First-principles data

We ran rVV10 on orthorhombic PbB4O7 in Pmn2_1 and found that its unit-cell edge length a is 10.945 angstrom, its unit-cell edge length b is 4.504 angstrom and its unit-cell edge length c is 4.297 angstrom. Experiment gives it a = 10.86, b = 4.463, c = 4.251 Å (293 K, diffraction, on the paper's own axes).
We ran PBEsol on monoclinic BaCa4Te5 in C2/m (-1.5% biaxial strain in the (001) plane) and found that its unit-cell edge length a is 14.84 angstrom, its unit-cell edge length b is 4.472 angstrom, its unit-cell edge length c is 11.26 angstrom, its mass density is 4.774 g/cm^3, its average nearest-neighbor distance ⟨dNN⟩ is 3.140 angstrom and its minimum first-shell coordination distance d_min of Ba is 3.341 angstrom.
When monoclinic CaV2O6 in C2/m is calculated with r²SCAN+D4, the unit-cell edge length a is 10.168 angstrom, the unit-cell edge length b is 3.638 angstrom, the unit-cell edge length c is 7.181 angstrom and the β angle is 103.11 deg. Measurements on it find a = 10.063, b = 3.674, c = 7.04 Å (powder, synchrotron X-ray diffraction, on the paper's own axes).
We ran HSE06 on monoclinic Rb2MgZn2Se4 in C2/m and found that its unit-cell edge length a is 15.85 angstrom, its unit-cell edge length b is 4.032 angstrom and its unit-cell edge length c is 7.954 angstrom.